r2SCAN+rVV10 predicts that the (101) surface of BaMg2Sb2 (space group I4/mmm) (ending in half a plane of Ba over Mg) has a surface energy of 0.74 J/m2. DFT-r2SCAN predicts that Al7BN8 (space group P3m1) has an electronic permittivity of 4.33, a lowest optical vibration at Γ of 228 cm⁻¹, a highest vibration at Γ, with the longitudinal shift of 961 cm⁻¹ and a mean frequency of the polar vibrations of 604 cm⁻¹. r2SCAN with HSE06 band edges predicts that N substituting for O in CuInW2O8 (space group C2/c, #15) (Wyckoff position 8f (0.14, 0.05, 0.06)) has a transition level above valence band (0/-1) of 0.09 eV. DFT-r2SCAN predicts that La2Ni3RuP4 (space group P-4m2, #115) has a field gradient Vzz (La) of 2.32 ×10²¹ V/m², a field gradient's asymmetry (La) of 0.56, a quadrupole coupling size (La) of 11.5 MHz, a highest NQR line (La) of 2.39 MHz, a field gradient Vzz (Ru) of -7.95 ×10²¹ V/m² and a field gradient's asymmetry (Ru) of 0.00. DFT-r2SCAN predicts that Ca6Ag3Si5 (space group Cm, #8) has a bulk modulus of 58 GPa. DFT-HSE06 gives Y on Sn's site next to a vacancy of Sn in alpha-SnO (space group P4/nmm) a binding energy (positive if they attract) (Fermi level at the valence band's top) of 0.71 eV, a binding energy (positive if they attract) (Fermi level at mid-gap) of 0.71 eV, a binding energy (positive if they attract) (Fermi level at the conduction band's bottom) of 0.71 eV and a binding energy (positive if they attract) (between neutral defects) of 1.32 eV. r2SCAN+rVV10 predicts that YbBr2 (space group Pbcn) has a rms displacement along one axis at 298 K (Yb) of 0.137 Å and a rms displacement along one axis at 298 K (Br) of 0.159 Å. r2SCAN+rVV10 gives MgIn2Te4 (space group I-4) a band centre from the valence band top (filled shells, Te 5p) of -1.88 eV. r2SCAN+rVV10 gives LiTl3Pa2Se6 (space group C2/m, #12) a magnetic moment of 0.00 μB/atom. DFT-r2SCAN gives a (102)-oriented chalcopyrite-type CuPN2 surface a surface energy of 1.65 J/m2. RPA@r2SCAN predicts that NaCaSb (space group F-43m) has a formation energy of -0.91 eV/atom. DFT-r2SCAN predicts that CaScF5 (space group Immm, #71) has a theoretical band gap of 7.23 eV. r2SCAN+rVV10 gives HfGeS4 (space group Cmc2_1, #36) a field gradient Vzz (Hf) of -4.08 ×10²¹ V/m², a field gradient's asymmetry (Hf) of 0.92, a quadrupole coupling size (Hf) of 333 MHz, a highest NQR line (Hf) of 64.8 MHz, a field gradient Vzz (Ge) of -15.1 ×10²¹ V/m² and a field gradient's asymmetry (Ge) of 0.14. TASK gives BeMg4Se5 (space group I-4, #82) a theoretical band gap of 4.87 eV. Experiment gives C22H8F8 (P-1) a volume of 10.79 Å³/atom (120 K, diffraction). r2SCAN+rVV10 gives C22H8F8 (space group P-1, #2) a volume of 10.2 Å³/atom. DFT-PBEsol gives Mg2Cd2CoCu3 (space group P4mm, #99) (m/n superlattice, m = 1, n = 1) an elastic Debye temperature of 295.6 K.